Formula & Symmetry & System & Theory & Result & measured \\
\hline
Co2B & I4/mcm & -0.8% biaxial strain in the (001) plane & MACE-MPA-0 (machine-learned potential) & wavenumber of the lowest-lying optical phonon at the Brillouin zone centre (negative if imaginary) 142.4 cm^-1 & - \\
Mo5B2As & I4/mcm & - & DFT-r2SCAN & unscreened plasma frequency 4.63 eV; rms band velocity at the Fermi level 4.04 ×10⁵ m/s; ρ$_{0λ}$ product 9.90 ×10⁻¹⁶ Ω m²; lowest free-carrier plasma energy 4.63 eV; highest plasma frequency ω$_p$ in any direction 4.64 eV; ρλ product along the best axis 9.62 ×10⁻¹⁶ Ω m² & - \\
Be$_3$ZnRbF$_9$ & P$\bar{6}$c2, hexagonal & - & DFT-r2SCAN & Pugh's ductility index (B/G) 2.26; longitudinal speed of sound 5.22 km s⁻¹; shear-wave speed c$_s$ 2.76 km s⁻¹; average sound speed v$_{avg}$ 3.08 km s⁻¹; Debye temp. 387 K; minimum lattice thermal conductivity 1.1 W/m·K & - \\
Ga$_5$Cu & I4/mcm, tetragonal & - & DFT-r2SCAN & ρλ along the worst axis 14.2 ×10⁻¹⁶ Ω m² & - \\
LaYB12 & Fm-3m & - & DFT-r2SCAN & La 5d projected DOS at the Fermi level (states/eV per La atom) 0.29; La 4f projected DOS at the Fermi level (states/eV per La atom) 0.17; Y 4d projected DOS at the Fermi level (states/eV per Y atom) 0.39; B 2p projected DOS at the Fermi level (states/eV per B atom) 0.064 & - \\
Ga$_7$AuBa$_2$ & P4mm, tetragonal & - & DFT-r2SCAN & interband contribution to ε$_2$ at 0.5 eV 79; interband contribution to ε$_2$ at 0.75 eV 39; interband contribution to ε$_2$ at 1 eV 29; interband contribution to ε$_2$ at 1.25 eV 20; interband contribution to ε$_2$ at 1.5 eV 23; interband contribution to ε$_2$ at 2 eV 21 & - \\
KNi(SO4)2 & P-3 & - & r2SCAN+U & shortest S–O bond length 1.46 Å; shortest Ni–O bond length 1.99 Å; shortest K–O bond length 2.87 Å & - \\
AuAs & Cmcm, orthorhombic & - & DFT-PBEsol & electronic density of states near the Fermi level (within about 0.2 eV) 0.362 states/eV per atom; average Fermi velocity 6.542 10⁵ m/s & - \\
SnNi$_2$Zr$_2$ & P4/mbm, tetragonal & compare: mixture & RPBE against the same mixture & E$_{RPBE}$(compound) − E$_{RPBE}$(competing-phase mixture) 25 meV atom⁻¹ & - \\
YCr$_{0.75}$V$_{0.25}$O$_3$ & Pnma, orthorhombic & random alloy & r2SCAN+U & average first-neighbour V–O interatomic distance 2.01 Å; average first-neighbour Cr–O interatomic distance 1.99 Å & - \\
AgCuGeS$_3$ & P1, triclinic & - & DFT-r2SCAN & directional harmonic mean hole mass ⟨1/m$_h$*⟩⁻¹ 0.437 m0; E$_{mix}$ (ref. Cu$_2$GeS$_3$ and Ag$_2$GeS$_3$, both Cc) 9.244 meV atom⁻¹ & - \\
Bi$_3$Rh$_4$MgLa$_2$ & P$\bar{4}$m2, tetragonal & - & DFT-r2SCAN & ρλ along the worst axis 36.6 ×10⁻¹⁶ Ω m² & - \\
NbTiCN & I$\bar{4}$m2, tetragonal & - & DFT-PBEsol & C$_{33}$ 674.0 GPa; C$_{44}$ 171.5 GPa; ν$_{VRH}$ 0.225; polycrystalline longitudinal sound velocity 9.278 km s⁻¹; transverse acoustic velocity v$_T$ in polycrystalline form 5.525 km s⁻¹; Debye temperature Θ$_D$ from the average sound velocity 839.9 K & NbTiCN (alloy, Fm-3m): Poisson's ratio 0.22 (sound velocity) \\
SrCoSiH & P4/nmm & - & DFT-r2SCAN & density 4.38 g/cm3; cohesive energy 3.88 eV atom⁻¹; N(E$_F$) 0.277 per eV per atom & - \\
GeP$_7$ & P2$_1$/c, monoclinic & - & HSE06 + SOC & intrinsic electrical conductivity in the most conductive direction divided by the relaxation time at 600 K 0.00019 ×10¹⁸ per Ω m s; intrinsic electrical conductivity in the most conductive direction divided by the relaxation time at 900 K 0.013 ×10¹⁸ per Ω m s; undoped σ/τ along the second-best conducting axis at 600 K 0.00016 ×10¹⁸ per Ω m s; undoped σ/τ along the second-best conducting axis at 900 K 0.010 ×10¹⁸ per Ω m s; undoped σ/τ along the least conducting axis at 600 K 7.9e-05 ×10¹⁸ per Ω m s; undoped σ/τ along the least conducting axis at 900 K 0.0050 ×10¹⁸ per Ω m s & - \\
CuZr$_6$Te$_2$ & P$\bar{6}$2m, hexagonal & - & DFT-r2SCAN & plasma energy ħω_p 2.2 eV; root-mean-square Fermi velocity 0.26 ×10⁶ m/s; sum of the spin-up and spin-down DOS at the Fermi energy 0.56 per eV per atom; λ$_{ep}$ 0.29; transport electron-phonon coupling constant 0.32; energy below which phonons contribute 50% of the transport coupling constant λ$_{tr}$ 19 meV & - \\
CsCl-type InRh & Pm$\bar{3}$m, cubic & biaxially strained by -1% in the (001) plane & DFT-PBEsol & wavenumber of the lowest-lying optical phonon at the Brillouin zone centre (negative if imaginary) 174.3 cm^-1 & - \\
EuLi$_2$SiO$_4$ & I$\bar{4}$2m, tetragonal & - & DFT-r2SCAN & O quadrupolar coupling constant C$_Q$ (absolute value) 2.20 MHz; highest ν$_{NQR}$(O) 0.661 MHz & - \\
UO2(IO3)2 & P21/c & - & DFT-HSE06 & calculated bandgap 4.2 eV & - \\
YCo$_{0.5}$V$_{0.5}$O$_3$ & Pnma, orthorhombic & random alloy & r2SCAN+U & average sphere-integrated spin moment magnitude per Co atom 1.35 μ_B; average sphere-integrated spin moment magnitude per V atom 1.15 μ_B & - \\
MgCdO2 & I-42d & - & DFT-PBEsol & wavenumber of the lowest-lying optical phonon at the Brillouin zone centre (negative if imaginary) 96.32 cm^-1 & - \\
Ga$_2$BaSiSe$_6$ & P1, triclinic & - & r2SCAN+rVV10 & maximum phonon frequency 448 cm^-1; maximum ω$_{LO}$(Γ) 446 cm^-1; DOS-weighted average phonon frequency ω$_{av}$ 166 cm^-1; Debye characteristic temperature from the first moment of the phonon spectrum 319 K; largest gap in the vibrational density of states (VDOS) 125 cm^-1; E$_{ZPE}$ 30.9 meV atom⁻¹ & - \\
Co$_2$Si(100) (Pnma)/Zr$_3$AlN(010) (Cmcm) & - & - & r2SCAN+rVV10 & interface separation energy 5.09 J/m^2; minimum interfacial distance 2.41 Å; contact potential difference Φ(Co$_2$Si) − Φ(Zr$_3$AlN) 0.12 eV & - \\
Cs$_2$LiIrC$_6$N$_6$ & Fm$\bar{3}$m, cubic & - & r2SCAN shifted to the HSE06 gap + SOC & direct optical absorption onset E$_{onset}$ at 10 μm⁻¹ 6.87 eV; 589 nm absorption coefficient due to k-conserving transitions 0.00 per μm; ideal solar conversion efficiency of a 0.5 micron thick PV cell without phonon-assisted absorption 0.0 % & - \\